Simulation summary

With PBEsol+DMFT, we obtain for Co2PtAl3 [P4/mmm, No. 123] an electronic specific-heat coefficient γ of 5.466 mJ/(mol K²).
Measurements on Fe (Im-3m) at ambient pressure find a Sommerfeld coefficient of 4.98 mJ/(mol K²) (low temperature, low-temperature heat capacity). Calculations on Fe (iron) [Fm-3m, No. 225] (at p = 7.5 GPa) with PBEsol+DMFT yield an electronic specific-heat coefficient γ of 6.877 mJ/(mol K²).
Calculations on a PtNi2(100) slab [C2/m, No. 12] (film 7.7 angstroms in thickness) with PBEsol+DMFT yield an electronic specific-heat coefficient γ of 40.59 mJ/(mol K²).
With PBEsol+DMFT, we obtain for a BaRuP(101) slab [P4/nmm, No. 129] (film 3.7 angstroms in thickness) an electronic specific-heat coefficient γ of 7.071 mJ/(mol K²).
With PBEsol+DMFT, we obtain for V2Se [P4/nmm, No. 129] (using the V2Te cell parameters) an electronic specific-heat coefficient γ of 7.641 mJ/(mol K²).
With PBEsol+DMFT, we obtain for Ni8Zn [I4/mmm, No. 139] (ε_[110] = +1%, uniaxial) an electronic specific-heat coefficient γ of 110.79 mJ/(mol K²).
Calculations on the (111) surface of Rh3Sn [Pm-3m] (4.5 Å film) with PBEsol+DMFT yield an electronic specific-heat coefficient γ of 13.832 mJ/(mol K²).
Calculations on a ZrNb2CrC4(11-20) slab [R3m, No. 160] (film 4.7 angstroms in thickness) with PBEsol+DMFT yield an electronic specific-heat coefficient γ of 17.448 mJ/(mol K²).
Calculations on Co2NiGa [P4/mmm, No. 123] with PBEsol+DMFT yield an electronic specific-heat coefficient γ of 68.12 mJ/(mol K²).
Calculations on HfTi2InB [P4/mmm, No. 123] with PBEsol+DMFT yield an electronic specific-heat coefficient γ of 9.690 mJ/(mol K²).
With PBEsol+DMFT, we obtain for V3W5 [Im-3m, No. 229] ((110)-plane biaxial strain: -1.5%) an electronic specific-heat coefficient γ of 10.064 mJ/(mol K²).
Calculations on TiInSn [Cmcm, No. 63] with PBEsol+DMFT yield an electronic specific-heat coefficient γ of 6.441 mJ/(mol K²).
Calculations on Y2Ni2Ga [Immm, No. 71] with PBEsol+DMFT yield an electronic specific-heat coefficient γ of 8.090 mJ/(mol K²).
With PBEsol+DMFT, we obtain for Cu2VTe2S2 [Cmm2, No. 35] an electronic specific-heat coefficient γ of 6.482 mJ/(mol K²).
Calculations on BaCuO2 (barium cuprate) [Cmmm, No. 65] with PBEsol+DMFT yield an electronic specific-heat coefficient γ of 2.000 mJ/(mol K²).
With PBEsol+DMFT, we obtain for RhAl (rhodium aluminide) [P213, No. 198] an electronic specific-heat coefficient γ of 0.582 mJ/(mol K²).
When Sr2MoO4 (I4/mmm) is measured, the Sommerfeld coefficient is 11.97 mJ/(mol K²) (below 10 K, by heat-pulse calorimetry, on a polycrystal). With PBEsol+DMFT, we obtain for layered perovskite Sr2MoO4 [I4/mmm] (-1% uniaxial strain along [001]) an electronic specific-heat coefficient γ of 12.852 mJ/(mol K²).
With PBEsol+DMFT, we obtain for RhCo6Pt [P4/mmm, No. 123] an electronic specific-heat coefficient γ of 102.80 mJ/(mol K²).
With PBEsol+DMFT, we obtain for a TiNbFe4(10-10) slab [P-3m1, No. 164] (film 4.0 angstroms in thickness) an electronic specific-heat coefficient γ of 62.16 mJ/(mol K²).
Calculations on VSiP [P4/nmm] (on the lattice of TaSiP) with PBEsol+DMFT yield an electronic specific-heat coefficient γ of 2.730 mJ/(mol K²).
Calculations on W2Mo2Co [Cm] with PBEsol+DMFT yield an electronic specific-heat coefficient γ of 28.765 mJ/(mol K²).
With PBEsol+DMFT, we obtain for a Mg2ScPd(110) slab [F-43m, No. 216] (film 4.7 angstroms in thickness) an electronic specific-heat coefficient γ of 15.260 mJ/(mol K²).
With PBEsol+DMFT, we obtain for Ti3Ag2 [I4/mmm, No. 139] an electronic specific-heat coefficient γ of 16.105 mJ/(mol K²).
With PBEsol+DMFT, we obtain for Pd5AgSe [P4/mmm, No. 123] an electronic specific-heat coefficient γ of 7.952 mJ/(mol K²).
With PBEsol+DMFT, we obtain for CoAl3 [P63/mmc] an electronic specific-heat coefficient γ of 1.892 mJ/(mol K²).
With PBEsol+DMFT, we obtain for PrRuGe [P4/nmm] an electronic specific-heat coefficient γ of 5.334 mJ/(mol K²).
Calculations on Cr3AlB4 [Pmmm, No. 47] with PBEsol+DMFT yield an electronic specific-heat coefficient γ of 13.064 mJ/(mol K²).
Calculations on Ru3Co2Ni5 [R-3m, No. 166] with PBEsol+DMFT yield an electronic specific-heat coefficient γ of 56.53 mJ/(mol K²).
Calculations on Ru3Al2Si [P2/m, No. 10] with PBEsol+DMFT yield an electronic specific-heat coefficient γ of 9.438 mJ/(mol K²).
Calculations on CoPt3Al4 [R3, No. 146] with PBEsol+DMFT yield an electronic specific-heat coefficient γ of 17.672 mJ/(mol K²).
Calculations on Pd2RhAl [P4/mmm, No. 123] with PBEsol+DMFT yield an electronic specific-heat coefficient γ of 10.612 mJ/(mol K²).
Calculations on LaNiSb [P63/mmc, No. 194] with PBEsol+DMFT yield an electronic specific-heat coefficient γ of 3.483 mJ/(mol K²).